Formula  Symmetry  System  Theory  Remark  Result  expt.
I-42d ZnSnP2(100) on F-43m AlP(100), fit 2  -  -  r2SCAN+rVV10 with dielectric-dependent hybrid r2SCAN band edges  not checked against measurements  valence offset (film less substrate) 0.83 eV; conduction offset (film less substrate) 0.06 eV  -
Si0.72Ba0.19Mg0.09O0.54N0.78 glass  -  -  r2SCAN+rVV10  a learned potential made the glass  density 3.47 g/cm³  -
NiPt7  Fm-3m  Fe on the Ni site, 1/4 substitution  PBEsol+DMFT  -  largest lasting moment of a d shell in the paramagnet 3.073 μB; largest instantaneous moment of a d shell 3.179 μB  -
CaSr2O3  P-3m1  La on the Ca site  hybrid DFT (HSE06)  -  transition level above valence band (+1/0) 4.84 eV; transition level below conduction band (+1/0) 0.03 eV  -
GaPt7Sr2P3  I-4m2  -  DFT (r2SCAN)  -  shear modulus 44.5 GPa; Young's modulus 122 GPa; Poisson ratio 0.37; density 12.5 g/cm³; hydrostatic bulk modulus 155 GPa; universal anisotropy index 1.3  -
Sn2As2Se5  P-3m1  -  MACE-MPA-0+D3(BJ) (machine-learned potential)  -  formation energy -0.30 eV/atom  -
AuNi4Ho  F-43m  -  DFT (r2SCAN)  -  Curie temperature without 4f moments 122 K; mean field temperature without 4f moments 217 K; Curie Weiss temperature without 4f moments 217 K; magnon bandwidth 519 meV  -
barium calcium carbonate (BaCa(CO3)2)  P321  O interstitial  r2SCAN with HSE06 band edges  -  transition level above valence band (+1/0) 0.53 eV; transition level below conduction band (+1/0) 5.57 eV; transition level above valence band (0/-1) 2.40 eV; transition level below conduction band (0/-1) 3.70 eV; transition level above valence band (-1/-2) 3.39 eV; transition level below conduction band (-1/-2) 2.71 eV  -
InCuSr  C2/m  -  DFT (r2SCAN)  -  volume 25.5 Å³/atom  -
tetragonal cadmium diphosphide  -  -  DFT (r2SCAN)  -  powder d 0.00 pm/V; largest d with pump and harmonic polarised alike 0.00 pm/V  -
Nb2CaO4  Pbcm  -  hybrid DFT (HSE06)  -  volume 12.5 Å³/atom  volume = 12.55 Å³/atom (diffraction)
Pb(HF2)F3  C2/c  -  r2SCAN+rVV10  -  electron effective mass 0.73 m_e  -
LuH2Se2Cl  P21/m  -  DFT (LDA)  doubtful: it relaxed to a cell whose proportions differ from the given one's by over 8%  electron effective mass 0.55 m_e  -
Ge28As41Se31 glass (at.%)  -  -  r2SCAN+rVV10  a learned potential made the glass  harmonic heat capacity (500 K) 0.323 J/(g K); harmonic heat capacity (600 K) 0.325 J/(g K)  -
CuSbSe  Pbcn  -  DFT (r2SCAN)  -  bulk modulus 58 GPa  -
LaAl0.5Sc0.5O3/K0.5Ag0.5TaO3 on SrTiO3(001)  -  -  a dielectric-dependent hybrid+SOC  this method failed a lab check: barrier for electrons  electron barrier from the first layer into the second -2.577 eV  -
tantalum monoxide (TaO)  Fm-3m  -  MS2  -  volume 11.1 Å³/atom  volume = 10.50 Å³/atom (diffraction)
Au4Rh3La2  Fmmm  -  DFT (r2SCAN)  -  magnetisation 0.089 T; spin polarisation at Fermi level -37 %  -
PtSeS  P2_1/m  -  r2SCAN+rVV10  -  isochoric specific heat at 298 K 0.222 J/(g K)  -
Sc4GeTe4  C2/m  -  r2SCAN+rVV10  -  mean phonon frequency (Sc) 187 cm-1; mean phonon frequency (Ge) 164 cm-1; mean phonon frequency (Te) 105 cm-1  -
C13H16Ru  P-1  at 2 GPa  vdW-DF-cx  -  calculated band gap 3.15 eV  -
C40 tungsten disilicide  -  holes  HSE06+SOC  -  Seebeck coefficient at 600 K (doping 1e+18 per cm³) 117 μV/K; Seebeck coefficient at 600 K (doping 1e+19 per cm³) 365 μV/K; Seebeck coefficient at 600 K (doping 1e+20 per cm³) 206 μV/K; Seebeck coefficient at 600 K (doping 1e+21 per cm³) 83 μV/K  -
amorphous TiO2  -  S on O's site, mean over sites  hybrid DFT (HSE06)  this method missed its lab check; a learned potential made the glass  vertical level above valence band (charge +1 to +2) 1.27 eV; vertical level below conduction band (charge +1 to +2) 2.96 eV; vertical level above valence band (charge +1 to 0) 3.08 eV; vertical level below conduction band (charge +1 to 0) 1.16 eV; vertical level above valence band (charge 0 to +1) 0.85 eV; vertical level below conduction band (charge 0 to +1) 3.39 eV  -
vertical CdPSe3/BiClTe heterostructure of monolayers  -  -  r2SCAN+rVV10 with HSE06 band edges  this method failed a lab check: barrier for holes  hole barrier from the lower sheet into the upper 0.261 eV  -
tantalum disilicide (TaSi2)  I4/mmm  (001) surface, top layer Si, then Ta  DFT (r2SCAN)  -  work function 4.15 eV  TaSi2 (P6222): work function = 4.71 eV (298 K)
MoTlCs2Br6  Fm-3m  -  r2SCAN+U+rVV10  -  magnetic moment 0.00 μB/atom  -
amorphous Si0.9Ta0.1O1.49N0.37 on GaN  -  -  r2SCAN with hybrid band edges  a learned potential made the glass  hole barrier 0.557 eV  -
Al4NP3  Amm2  -  WC  -  volume 17.5 Å³/atom  -
CaSr2P4  Fdd2  temp. 600 K  r2SCAN+rVV10  -  frequency below which heat is carried (50%) 40 cm-1; frequency below which heat is carried (90%) 102 cm-1  -
ordered Ga0.5Al0.5As  P3m1  -  r2SCAN+D3(BJ)  -  volume 22.5 Å³/atom  -
GaCuLa6  I4/mmm  -  DFT (r2SCAN)  -  formation energy -0.18 eV/atom  -
Nb4CTe5  C2/m  -  DFT (r2SCAN)  -  wavelength (dip in reflectance) 480 nm; reflectance (dip in reflectance) 41 %  -